Computed values

With GGA-PBEsol, we obtain for Nb2WMoC4 (Cm) a compression modulus of 332 GPa. With r²SCAN, we obtain for Ca3(PO4)2 (R-3m) a compression modulus of 113 GPa. Experiment gives it a bulk modulus of 100.2 GPa (powder, 300 K, synchrotron XRD in diamond-anvil cell to 40 GPa).